According to r²SCAN with independent particles and HSE06's gap, Sr2ScGaO5 (space group Ima2) has an Abbe number (ν$_{d}$) of 40.1.
In the lab, IrSb2 (P21/c) shows a band gap of 0.98 eV (polycrystal, from high-temperature transport measurements). At the HSE06 level, IrSb$_{2}$ (space group P2$_{1}$/c, #14) shows a calculated electronic band gap of 0.93 eV.
According to HSE06+BSE, Na$_{2}$TaBiO$_{6}$ (space group R3, #146) has an index of refraction n at a wavelength of 589 nm accounting for electron-hole attraction of 2.475.
At the r²SCAN level, Sr$_{4}$ZnIr$_{3}$O$_{12}$ (space group P$\bar{1}$, #2) shows a mean Bader atomic volume of strontium of 15.4 Å^3, a mean Bader atomic volume of zinc of 8.0 Å^3, a mean Bader atomic volume of iridium of 11.6 Å^3 and a mean Bader atomic volume of oxygen of 11.8 Å^3.
At the PBEsol level, the (001) surface of Sc2Ni2Si (space group Immm) (no spin) shows a γ$_{surf}$ of 1.46 J/m^2.
According to PET-OMat-S (machine-learned potential), CaLaPt$_{2}$Ni$_{6}$B$_{2}$ (space group P6/mmm, #191) has an E$_{f}$ of -0.53 eV atom⁻¹.
According to r²SCAN, CaTi$_{5}$O$_{11}$ (space group Pnma, #62) has a volume of 11.9 Å³ per atom.
According to r²SCAN+U, MgNiFe4O8 (space group C2/m) (at 300 K) has a lattice contribution to the thermal conductivity of 25 W/(m K), a lattice thermal conductivity κ$_{pure}$ of isotopically pure material of 25 W/(m K), a polycrystalline lattice thermal conductivity (100 nm grain size) of 11 W/(m K), a lattice thermal diffusivity α$_{L}$ of 8.3 mm²/s, a volumetric specific heat at constant volume of 3.01 MJ/(m³ K) and a mode-heat-capacity-weighted average anharmonic linewidth as a percentage of frequency of 1.2.